Calculated properties

Compound & Symmetry & System & expt. & Theory & Remark & Result \\
\hline
ordered Ga0.5Al0.5Te & P-6m2 & - & - & HSE06 + spin-orbit coupling & - & σ/τ (undoped, 600 K) 0.00014 ×10¹⁸ per Ω m s; σ/τ (undoped, 900 K) 0.0085 ×10¹⁸ per Ω m s \\
Cd4GeSe6 & Cc & - & - & DFT (r2SCAN) & - & LTC in the direction of easiest heat flow at room temperature from the phonon Boltzmann equation at the r2SCAN level 1.03 W/(m·K) \\
intermetallic RuPdGa2 & Pmma & - & - & DFT (r2SCAN) & - & V/N 14.0 Å³ per atom \\
Ba2TeSe & R-3m & holes & - & HSE06 + spin-orbit coupling & - & Seebeck coefficient at 900 K and a carrier concentration of 1e+18 cm⁻³ 651 μV K⁻¹; Seebeck coefficient at 900 K and a carrier concentration of 1e+19 cm⁻³ 454 μV K⁻¹; Seebeck coefficient at 900 K and a carrier concentration of 1e+20 cm⁻³ 269 μV K⁻¹; Seebeck coefficient at 900 K and a carrier concentration of 1e+21 cm⁻³ 127 μV K⁻¹ \\
F-43m ZnS(100) on Pnma SrCO3(101) & - & - & - & r2SCAN+rVV10 & - & work of separation 0.798 J/m2; shortest interfacial contact distance 2.01 angstrom; interfacial dipole shift 1.39 eV \\
CuGa2O(SeO3)3 & Pmna & - & - & r2SCAN+U & - & net spin moment 0.00 μB/atom \\
intermetallic La2Ni2Ga3Sn & Cmmm & - & - & DFT (r2SCAN) & - & stiffness coefficient c44 58.8 GPa; stiffness coefficient c55 39.3 GPa; stiffness coefficient c66 56.8 GPa \\
yttrium tantalate & Cmc21 & - & YTaO4 (C2/c): band gap 5.0 eV (transmittance); YTaO4 (P2/c): optical gap 5.1 eV (at an unstated temperature, from absorption and luminescence, on a powder) & hybrid DFT (HSE06) & - & calculated smallest direct gap 5.40 eV; calculated SOC-corrected band gap 5.14 eV; calculated Eg^dir (with SOC) 5.36 eV \\
Ba3NF3 & P21/m & Ba vacancy, site 2e at 0.22 0.25 0.92 & - & r2SCAN with HSE06 band edges & further charges may be stable & zero-phonon line (ZPL) for electron capture at q = -1 1.52 eV; lattice relaxation energy for electron capture by the -1 charge state 0.62 eV; avg. phonon energy (e⁻ capture at q = -1) 31 meV; Huang–Rhys factor S (lower bound, electron capture, q = -1) 20.2; classical energy barrier to non-radiative electron capture by the defect in charge state -1 0.32 eV; luminescence peak if a centre of charge -1 captures an electron radiatively 0.90 eV \\
yttrium aluminum nitride (YAl3N4) & Cm & missing nitrogen atom (v_N), Wyckoff position 2a (0.57, 0, 0.27) & - & hybrid DFT (HSE06) & further charges may be stable & PL band width W(300 K) for electron capture by the +2 state 0.54 eV \\
palladium selenide (Pd3Se) & Immm & - & - & DFT (r2SCAN) & - & hyperbolic spectral bandwidth Δ(ħω) 0.00 eV; absorptive part ε2 of the interband dielectric function averaged from 800 to 2500 nm 27 \\
Pb3S2Te & P63mc & - & - & hybrid DFT (HSE06) & - & calculated energy gap 1.79 eV \\
In3AlPSb3 & Amm2 & - & - & r2SCAN+SOC & - & V/N 31.2 Å³ per atom \\
arsenolamprite (arsenic) & - & - & - & r2SCAN+rVV10 & - & stiffness coefficient c11 130 GPa; stiffness coefficient c12 11.5 GPa; stiffness coefficient c13 41.0 GPa; stiffness coefficient c22 52.7 GPa; stiffness coefficient c23 3.9 GPa; stiffness coefficient c33 45.6 GPa \\
Na2AuAs & Cmcm & - & - & r2SCAN + spin-orbit coupling & The undoped crystal's own electrons and holes change the coefficient by 10 μV/K or more up to 10¹⁹ per cm³ at 600 K and up to 10¹⁹ at 900 K, and the second set's often at heavier doping and lower temperature too. Those values, of which some even have their sign reversed, hang on the gap, and on giving electrons and holes the same relaxation time. r2SCAN usually makes a gap too narrow. HSE06 gives these bands a gap of 0.69 eV & intrinsic carrier density at room temperature 3.1e+15 cm⁻³; intrinsic carrier density at 600 K 7.5e+17 cm⁻³; intrinsic carrier density at 900 K 6.3e+18 cm⁻³ \\
wolframite-type manganese molybdate & - & - & - & r2SCAN+U & - & mean Mn Bader volume 9.6 Å^3; mean Mo Bader volume 8.8 Å^3; mean O Bader volume 12.6 Å^3 \\